orthorhombic TiNbSn (space group Cmcm) by r2SCAN → maximum ρλ over the transport axes 43.0 ×10⁻¹⁶ Ω m²
YBiO3 (space group R-3) by r²SCAN + spin-orbit coupling → SOC-corrected r2SCAN band gap 2.91 eV; vs observed: YBiO3 (defective fluorite-type cubic, Fm-3m): smallest direct gap = 3.6 eV (film, spectroscopic ellipsometry and optical transmission)
tetragonal BaNiSn2Ge (space group I4mm), at the lattice parameters of SrNiSn2Ge by HSE06 → electronic density of states near the Fermi level (within about 0.2 eV) 0.288 states/eV per atom
Sn2PtS3Se3 (space group P3m1), -2.4% uniaxial strain along [0001] by LDA (remark: doubtful: it relaxed to a cell whose proportions differ from the given one's by over 8%) → strain energy per atom 1.307 meV per atom, σ (uniaxial, tension positive) -0.842 GPa
monoclinic AgSc2O2(PO4) (space group P2_1) by r²SCAN+rVV10 → E_form -2.8 eV/atom
rhombohedral MnSO3 (space group R-3) by r²SCAN+U → 3d-projected electron count per Mn site in the occupied bands 5.2, DOS-weighted average of E − E_VBM over occupied Mn 3d states -2.46 eV, 3p-projected electron count per S site in the occupied bands 2.1, DOS-weighted average of E − E_VBM over occupied S 3p states -5.76 eV, 2p-projected electron count per O site in the occupied bands 5.0, DOS-weighted average of E − E_VBM over occupied O 2p states -4.28 eV
tetragonal Rb2ZnGeSe4 (space group I-42m) by r²SCAN+rVV10 → slope of E_g versus pressure -53.5 meV/GPa, theoretical band gap volume deformation potential 1.43 eV, theoretical direct-gap volume deformation potential a_V 0.37 eV, bulk modulus (K) 26.8 GPa
tetragonal TaVO4 (space group I4_1md), neutral vanadium vacancy (Vac(V)), in the vanadium-rich limit by r²SCAN+U → variation of the total magnetic moment -5 μ_B
orthorhombic GdWB4 (space group Pbam) by r2SCAN → EFG V_zz (Gd) -8.12 ×10²¹ V/m², η_Q(Gd) 0.59, Gd quadrupolar coupling constant C_Q (absolute value) 249 MHz, Gd NQR frequency ν_NQR (highest line) 132 MHz, EFG V_zz (W) -9.24 ×10²¹ V/m², η_Q(W) 0.05
trigonal CsBaPuCl6 (space group P-31c) by r²SCAN+U → Pu atomic magnetic moment μ(Pu) 4.72 μ_B
orthorhombic NaBaBr3 (space group Pnma) by a fit to the RPA's screening (on r²SCAN's bands) → range-separation parameter μ 1.20 Å⁻¹
CuCr2O4 (space group I41/amd) by r²SCAN+U → E_hull 15 meV per atom, density 5.40 g/cm3; vs observed: density = 5.4 g/cm³ (tetragonal spinel)
monoclinic ScPd8Bi2 (space group C2/m) by r2SCAN → σ_abs/V for a small spherical nanoparticle in water at λ = 400–700 nm 14 μm²/μm³, σ_abs/V for a small spherical nanoparticle in water at λ = 700–1350 nm 4.6 μm²/μm³
tetragonal AgMg2GaTe4 (space group I-42m) by r²SCAN+rVV10 and r²SCAN → band center of the strongest IR absorption 250 cm^-1, integrated IR intensity (strongest peak) 640 km/mol, combined IR intensity of all vibrational modes 1545 km/mol, wavenumber of the highest-lying longitudinal polar phonon 287 cm^-1
silicon aluminum oxynitride glass (Si0.8Al0.2O0.271N1.086) by r²SCAN+rVV10 (remark: a learned potential made the glass; this method failed its lab check; its conductivities tend to be low) → κ_AF at 600 K 1.71 W/(m·K)
cubic MgVCoRu (space group F-43m) by r2SCAN → magnetic moment per atom 0.0 Bohr magnetons per atom